Computed values

PBEsol run on calcium indium oxide [#227], -3.6% (001) biaxial strain (remark: without LO-TO splitting) finished: highest phonon wavenumber at q = 0 (without LO–TO splitting) = 594 cm^-1
r2SCAN+rVV10 run on C₁₃H₉MnNO₅ [#74] (remark: has imaginary modes; without LO-TO splitting) finished: highest phonon wavenumber at q = 0 (without LO–TO splitting) = 3267 cm^-1
PBEsol run on indium(III) antimonide, +1.5% (111) biaxial strain (remark: without LO-TO splitting) finished: highest phonon wavenumber at q = 0 (without LO–TO splitting) = 171 cm^-1; vs experiment: unstrained InSb (F-43m): highest zone-centre phonon = 179.5 cm⁻¹ (300 K, THz-TDS and far-FTIR reflectivity)
SevenNet-0+D3(BJ) (machine-learned potential) run on rubidium tellurate [#121] (remark: without LO-TO splitting) finished: highest phonon wavenumber at q = 0 (without LO–TO splitting) = 765 cm^-1
r2SCAN+D3(BJ) run on BeS [P-3m1], -1% biaxial strain in the (0001) plane (remark: without LO-TO splitting) finished: highest phonon wavenumber at q = 0 (without LO–TO splitting) = 621 cm^-1
PBEsol run on ScPt₂Zn [#139], -1.5% strain applied along the [100] axis (remark: without LO-TO splitting) finished: highest phonon wavenumber at q = 0 (without LO–TO splitting) = 274 cm^-1
r2SCAN run on CdZnSn₂As₄ [#82], at 4.5 gigapascals (remark: without LO-TO splitting) finished: highest phonon wavenumber at q = 0 (without LO–TO splitting) = 254 cm^-1
HSE06 run on RbNaCdF₆ [#149] (remark: doubtful: a missing or small moment may come from starting with too little spin, or none; without LO-TO splitting) finished: highest phonon wavenumber at q = 0 (without LO–TO splitting) = 451 cm^-1
optB88-vdW run on NiPbBr6 [R-3] (remark: without LO-TO splitting) finished: highest phonon wavenumber at q = 0 (without LO–TO splitting) = 239 cm^-1
r2SCAN run on RaLa₄Ti₄O₁₅ [#165] (remark: without LO-TO splitting) finished: highest phonon wavenumber at q = 0 (without LO–TO splitting) = 749 cm^-1
MACE-MPA-0 (machine-learned potential) run on SmGaSe₂ [#6] (remark: without LO-TO splitting) finished: highest phonon wavenumber at q = 0 (without LO–TO splitting) = 204 cm^-1
r2SCAN+D3(BJ) run on sulfur(IV) oxide [#26] (remark: without LO-TO splitting) finished: highest phonon wavenumber at q = 0 (without LO–TO splitting) = 1243 cm^-1; vs experiment: SO2 (Aea2): highest zone-centre phonon = 1322 cm⁻¹ (infrared absorption)
r2SCAN run on Ag₂AsS₂ [#12] (remark: without LO-TO splitting) finished: highest phonon wavenumber at q = 0 (without LO–TO splitting) = 373 cm^-1
SevenNet-l3i5 (machine-learned potential) run on Hf₃TiC₂Se₂ [#164] (remark: without LO-TO splitting) finished: highest phonon wavenumber at q = 0 (without LO–TO splitting) = 631 cm^-1
r2SCAN+rVV10 run on Cu₂CdSnTe₃S [#8] (remark: without LO-TO splitting) finished: highest phonon wavenumber at q = 0 (without LO–TO splitting) = 295 cm^-1
PBEsol run on RbPTe₃ [#71] (remark: without LO-TO splitting) finished: highest phonon wavenumber at q = 0 (without LO–TO splitting) = 316 cm^-1
r2SCAN run on ZnPdScO₄ [#15] (remark: without LO-TO splitting) finished: highest phonon wavenumber at q = 0 (without LO–TO splitting) = 619 cm^-1
r2SCAN run on palladium diselenide [#15] (remark: without LO-TO splitting) finished: highest phonon wavenumber at q = 0 (without LO–TO splitting) = 231 cm^-1; vs experiment: PdSe2 (orthorhombic puckered pentagonal layered, Pbca): highest zone-centre phonon = 271.5 cm⁻¹ (300 K, Raman)
r2SCAN+rVV10 run on Ca₃GeSe₄ [#25] (remark: without LO-TO splitting) finished: highest phonon wavenumber at q = 0 (without LO–TO splitting) = 214 cm^-1
PBEsol run on Mg4Hg3O7 [I4/mmm] (remark: without LO-TO splitting) finished: highest phonon wavenumber at q = 0 (without LO–TO splitting) = 632 cm^-1
PET-OMAD-S (machine-learned potential) run on Sc6Zn5Si [Cmmm] (remark: without LO-TO splitting) finished: highest phonon wavenumber at q = 0 (without LO–TO splitting) = 306 cm^-1
PET-OMat-S (machine-learned potential) run on AuCrSe₂ [#160] (remark: without LO-TO splitting) finished: highest phonon wavenumber at q = 0 (without LO–TO splitting) = 258 cm^-1
r2SCAN run on Ruddlesden–Popper Li₂SrTa₂O₇ [#139] (remark: without LO-TO splitting) finished: highest phonon wavenumber at q = 0 (without LO–TO splitting) = 788 cm^-1
MEAM (force field) run on PtNi₈ [#139] (remark: without LO-TO splitting) finished: highest phonon wavenumber at q = 0 (without LO–TO splitting) = 274 cm^-1
PBEsol+U run on Ba2NiWO6 [Fm-3m] (remark: without LO-TO splitting) finished: highest phonon wavenumber at q = 0 (without LO–TO splitting) = 816 cm^-1; vs experiment: highest zone-centre phonon = 816 cm⁻¹ (powder, Raman)
MACE-MPA-0 (machine-learned potential) run on Cd3Hg3Se5Te [P3m1] (remark: without LO-TO splitting) finished: highest phonon wavenumber at q = 0 (without LO–TO splitting) = 170 cm^-1
r2SCAN run on BiCuSeO [P4/nmm], at 6 GPa (remark: without LO-TO splitting) finished: highest phonon wavenumber at q = 0 (without LO–TO splitting) = 447 cm^-1
MACE-MPA-0 (machine-learned potential) run on Fe3CoSn8 [P422] (remark: without LO-TO splitting) finished: highest phonon wavenumber at q = 0 (without LO–TO splitting) = 179 cm^-1
r2SCAN run on NbPSe [#71] (remark: without LO-TO splitting) finished: highest phonon wavenumber at q = 0 (without LO–TO splitting) = 367 cm^-1
r2SCAN run on LaInSi₂ [#164], -4.5% (112̄0) biaxial strain (remark: without LO-TO splitting) finished: highest phonon wavenumber at q = 0 (without LO–TO splitting) = 349 cm^-1
PBEsol run on KInO2 [P63/mmc], +2% biaxial strain in the (11-20) plane, other dimensions held (remark: without LO-TO splitting) finished: highest phonon wavenumber at q = 0 (without LO–TO splitting) = 476 cm^-1
r2SCAN run on KAgF4 [I4/mcm] (remark: without LO-TO splitting) finished: highest phonon wavenumber at q = 0 (without LO–TO splitting) = 589 cm^-1